{"compound": "MoMnP", "space_group": "Pnma", "method": "r2SCAN", "remark": "metallic, and in good metals electrons carry most of the heat", "K/μ": 1.87, "longitudinal wave velocity [km/s]": 6.58, "sound velocity vT (shear mode) [km/s]": 3.68, "average acoustic velocity [km/s]": 4.10, "θ_Debye [K]": 523, "lower limit of lattice thermal conductivity [W/m-K]": 1.4}
{"compound": "HT-clinoenstatite MgSiO3", "system": "absolute temperature 600 K", "method": "r2SCAN", "phonon thermal conductivity [W/m-K]": 4.5, "κL (isotopically pure) [W/m-K]": 4.5, "lattice thermal conductivity at a grain size of 100 nm [W/m-K]": 3.8, "lattice contribution to the thermal diffusivity [mm²/s]": 1.3, "ρc_v [MJ/(m³ K)]": 3.34, "heat-capacity-weighted relative anharmonic linewidth (% of phonon frequency)": 3.2}
{"compound": "Sr2Ir2GaSn", "space_group": "P4mm", "method": "WC", "DOS near EF (about ±0.2 eV) [states/eV per atom]": 0.549}
{"compound": "InAl3P3Sb", "space_group": "Pmm2", "system": "+1% uniaxial deformation along [001]", "method": "rSCAN", "strain-induced change in total energy [meV per atom]": 0.519, "longitudinal stress in uniaxial tension (+) or compression (−) [GPa]": 0.738}
{"compound": "NiZnAs", "space_group": "P4/nmm", "system": "(001)-oriented surface, film thickness 22.1 Å", "method": "OFR2", "DOS near EF (about ±0.2 eV) [states/eV per atom]": 0.522}
{"compound": "Al6GaP4As3", "space_group": "R3m", "system": "-1.6% biaxial strain in the (0001) plane", "method": "PBEsol", "electron effective mass m* [m0]": 0.32}
{"compound": "CdMnGeO4", "space_group": "Imma", "system": "(013) surface", "method": "r2SCAN+U+rVV10", "remark": "may be polar", "surface energy γ [J/m2]": 1.28}
{"compound": "Sn4PtS10", "space_group": "P-3m1", "method": "r2SCAN+D3(BJ)", "a-axis lattice constant [Å]": 3.634, "unit-cell edge length c [Å]": 28.98}
{"compound": "W2Ru", "space_group": "I4/mmm", "method": "r2SCAN", "formation energy [eV per atom]": 0.27}
{"compound": "Cs2MgMnH6", "space_group": "P-3m1", "method": "HSE06", "size of the largest magnetic moment inside any manganese atomic sphere [μ_B]": 0.81}
{"compound": "R-3m B13C2(0001) on Pmc21 InGaN2(010) [wurtzite (10-10)]", "method": "r2SCAN+rVV10 with HSE06 band edges", "remark": "this method failed a lab check: a barrier's change between two metals on one substrate", "electron barrier height [eV]": -0.19, "hole barrier height [eV]": 1.79}
{"compound": "KSr15MgAl7Nb8O48", "space_group": "R3m", "method": "r2SCAN", "V/N [Å3/atom]": 11.9}
{"compound": "VW2Ru9", "space_group": "P4/mmm", "method": "r2SCAN", "mean Bader effective charge QB of V [e]": 1.18, "mean Bader effective charge QB of W [e]": 0.93, "mean Bader effective charge QB of Ru [e]": -0.34}
{"compound": "Sc3CBi", "space_group": "Cmcm", "method": "r2SCAN", "occupation n_6p per Bi atom": 3.9, "occupied Bi 6p band centre relative to EF [eV]": -3.27}
{"compound": "bixbyite In2O3", "space_group": "Ia-3", "system": "Zr on In's site next to Zr on In's site", "method": "r2SCAN", "lowest calculated energy vs. the NN pair (charge +2, separation 5.08 Å) [eV]": 0.00, "lowest calculated energy vs. the NN pair (charge +2, separation 5.13 Å) [eV]": 0.00}
{"compound": "Cs2KLaF6", "space_group": "P21/c", "method": "r2SCAN", "electron effective mass m* [m0]": 0.51}
{"compound": "WMoSe2S2", "space_group": "P1", "method": "PET-OMat-S+D3(BJ) (machine-learned potential)", "V/N [Å3/atom]": 18.7}
{"compound": "β-Ga2O3", "space_group": "C2/m", "system": "(001)-plane biaxial strain: -3%", "method": "PBEsol", "V/N [Å3/atom]": 10.2, "measured": "unstrained Ga2O3 (C2/m): volume 10.44 Å³/atom (273 K, diffraction)"}
{"compound": "BePb3Te3S", "space_group": "R3m", "method": "HSE06", "calculated lowest direct bandgap [eV]": 1.472, "hole effective mass mh* harmonically averaged over directions [m0]": 0.359}
{"compound": "Zr3S4Te2", "space_group": "P-3m1", "system": "-0.5% biaxial strain in the (0001) plane", "method": "rVV10", "V/N [Å3/atom]": 25.6}
{"compound": "Y6NiIn2", "space_group": "P-62m", "method": "r2SCAN", "bulk modulus [GPa]": 57}
{"compound": "Ti2Pt2GaAl", "space_group": "P-6m2", "method": "r2SCAN", "ρλ along the worst axis [×10⁻¹⁶ Ω m²]": 21.2}
{"compound": "Dy2Co3Si5", "space_group": "C2/c", "method": "r2SCAN", "elastic constant C46 [GPa]": -4.6}
{"compound": "bilayer Ta3SiTe6", "method": "r2SCAN+rVV10", "out-of-plane interlayer stiffness [GPa/nm]": 61.7, "interlayer shear stiffness [GPa/nm]": 17.8, "interlayer gap between outermost atomic planes [Å]": 3.312}
{"compound": "P-1 In4Sn3O12(01-1)/Fm-3m ScN(100) stack", "method": "r2SCAN+rVV10", "interface separation energy [J/m2]": 1.59, "shortest nearest-neighbour distance across the interface [Å]": 2.11, "interface dipole Δ [eV]": 1.03}
{"compound": "Sm3CuSnS7", "space_group": "P63", "method": "r2SCAN", "remark": "signs depend on the cell's orientation", "piezoelectric coefficient d14 [pC/N]": 1.5, "piezoelectric coefficient d15 [pC/N]": 4.9, "piezoelectric coefficient d31 [pC/N]": 14.7, "piezoelectric coefficient d33 [pC/N]": -41.2}
{"compound": "Ba2ScTaS6", "space_group": "R-3m", "method": "r2SCAN", "electron effective mass m* [m0]": 0.32}
{"compound": "I4/mmm Cs2HgO2(101)/Pnnm In4Se3(010) heterojunction", "method": "r2SCAN+rVV10 with HSE06 band edges", "valence-band edge of Cs2HgO2 above that of In4Se3 [eV]": -1.85, "conduction-band edge of Cs2HgO2 above that of In4Se3 [eV]": 0.93}
{"compound": "Ti4Fe", "space_group": "I4/m", "method": "r2SCAN", "elastic constant C16 [GPa]": 23.8}
{"compound": "CdSbS2Cl", "space_group": "Pnma", "system": "at 300 K", "method": "r2SCAN", "κ_lat (a axis) [W/m-K]": 0.64, "phonon thermal conductivity along b [W/m-K]": 1.4, "κph ∥ c [W/m-K]": 0.68}
{"compound": "SrPd4Ga8", "space_group": "I4/mmm", "method": "r2SCAN", "imaginary part of the dielectric constant due to interband transitions at 3 eV": 11, "imaginary part of the dielectric constant due to interband transitions at 5 eV": 8.2}
{"compound": "La3GaO6", "space_group": "Cmc21", "system": "La vacancy, Wyckoff site 8b, x = 0.19, y = 0.39, z = 0.04, growth conditions minimizing the defect formation energy", "method": "r2SCAN with HSE06 band edges", "formation energy in the -3 charge state with the Fermi level at the valence band maximum [eV]": 9.98}